DFT results

With r2SCAN+rVV10, we obtain for HgZn2In2Cl6 in P-1, triclinic an E_hull of 40 meV/atom, a cohesive energy per atom of 2.68 eV per atom, a density ρ of 4.39 g/cm3 and a formation enthalpy with spin-orbit coupling of -1.097 eV per atom. Calculations on RbNdO2 in R-3m, rhombohedral with r²SCAN (remark: 4f levels left out) yield an E_hull of 0.0 meV/atom and a density ρ of 5.75 g/cm3. Calculations on Na2AgSrF8 in P-1, triclinic with r²SCAN yield an E_hull of 53 meV/atom, a cohesive energy per atom of 3.60 eV per atom and a density ρ of 3.90 g/cm3. Calculations on BaLa2F8 in P4/mmm, tetragonal with r²SCAN yield an E_hull of 102 meV/atom, a cohesive energy per atom of 5.86 eV per atom and a density ρ of 4.51 g/cm3. Calculations on PbSn3Br8 in R-3m with r2SCAN+rVV10 yield an E_hull of 50 meV/atom, a cohesive energy per atom of 2.95 eV per atom, a density ρ of 4.86 g/cm3 and a formation enthalpy with spin-orbit coupling of -0.806 eV per atom. With r²SCAN, we obtain for TlBeCrS3 in Cmcm, orthorhombic an E_hull of 41 meV/atom, a cohesive energy per atom of 3.97 eV per atom, a density ρ of 5.08 g/cm3 and a formation enthalpy with spin-orbit coupling of -0.905 eV per atom. With r2SCAN+rVV10, we obtain for C20H10F2N2O2 in P-1, triclinic an E_hull of 369 meV/atom, a cohesive energy per atom of 5.51 eV per atom and a density ρ of 1.58 g/cm3. With r²SCAN, we obtain for K2AmTe3O12 in R-3m, rhombohedral an E_hull of 0.0 meV/atom, a cohesive energy per atom of 4.09 eV per atom, a density ρ of 5.14 g/cm3 and a formation enthalpy with spin-orbit coupling of -1.607 eV per atom. With r2SCAN+U, we obtain for TlCoF5 in C2/c, monoclinic an E_hull of 25 meV/atom, a density ρ of 5.89 g/cm3 and a formation enthalpy with spin-orbit coupling of -2.123 eV per atom. Calculations on Cu(OH)F in P21/c with r2SCAN+U+rVV10 yield an E_hull of 0.0 meV/atom and a density ρ of 4.30 g/cm3. With r2SCAN+rVV10, we obtain for AgBr2Cl5 in P1, triclinic an E_hull of 71 meV/atom, a cohesive energy per atom of 1.82 eV per atom and a density ρ of 3.50 g/cm3. With r²SCAN, we obtain for Ce2MgNi2 in P4/mbm, tetragonal (remark: One structure of this formula that might lie lower, Ce2MgNi2 (from the Materials Project, space group P2_1/c, with 40 atoms in its primitive cell), went uncalculated, so the energy above the hull may be too low) an E_hull of 64 meV/atom. Calculations on CsTaSiS5 in P-1, triclinic with r2SCAN+rVV10 yield an E_hull of 0.0 meV/atom, a cohesive energy per atom of 4.83 eV per atom, a density ρ of 4.10 g/cm3 and a formation enthalpy with spin-orbit coupling of -1.167 eV per atom. With r2SCAN+rVV10, we obtain for C20H4F10O6 in P2_1/c, monoclinic an E_hull of 429 meV/atom, a cohesive energy per atom of 5.34 eV per atom and a density ρ of 1.89 g/cm3. With r²SCAN, we obtain for NiAl2S4 in Imma, orthorhombic an E_hull of 28 meV/atom, a cohesive energy per atom of 4.38 eV per atom and a density ρ of 3.27 g/cm3. With r2SCAN+rVV10, we obtain for YInGa2I6 in R3, rhombohedral an E_hull of 102 meV/atom, a cohesive energy per atom of 3.00 eV per atom, a density ρ of 4.49 g/cm3 and a formation enthalpy with spin-orbit coupling of -0.803 eV per atom.